DFT results

| formula | symmetry | system | experimental value | method | V/N [Å³ per atom] |
|---|---|---|---|---|---|
| ordered InAs0.4Sb0.6 | R3m, No. 160 | - | - | r2SCAN+SOC | 32.5 |
| Sn2Cu5Au | Pmm2, No. 25 | - | - | r2SCAN | 15.0 |
| Au2Mn | I4/mmm, No. 139 | - | - | PBEsol | 16.0 |
| AgAsTeO6 | P-31c, No. 163 | - | - | r2SCAN | 12.9 |
| GaHg2AgTe4 | I-42m, No. 121 | - | - | HSE06 | 33.1 |
| Cu2YMg | Fm-3m, No. 225 | - | - | r2SCAN | 18.1 |
| Mg2SnPbS2Se2 | Cm | -2% uniaxial strain along [001] | - | PET-OMAD-S (machine-learned potential) | 22.3 |
| Y3Ga0.25Al0.75C | Pm-3m, No. 221 | random substitutional alloy | - | r2SCAN | 23.2 |
| TiMnO3-I | - | - | volume 10.89 Å³/atom (diffraction) | r2SCAN+U | 10.9 |
| TlCl | Cmcm, No. 63 | - | TlCl (Pm-3m): volume 29.68 Å³/atom (diffraction) | r2SCAN+rVV10 | 29.4 |
| Ca2La2Pt3 | R-3m | - | - | r2SCAN | 25.8 |
| WO2 | Fm-3m, No. 225 | - | WO2 (P21/c): volume 11.09 Å³/atom (diffraction) | r2SCAN | 9.8 |
| Ru2MoZr3 | P4/mmm, No. 123 | - | - | TM | 17.6 |
| Sc4BiS3 | I4/mmm | +1% uniaxial strain along [110] | - | r2SCAN | 20.4 |
| CuHfSi | P4/nmm, No. 129 | - | - | r2SCAN | 15.1 |
| Hg2Br3I | Cm | at 0.5 GPa | - | HSE06+D3 | 34.8 |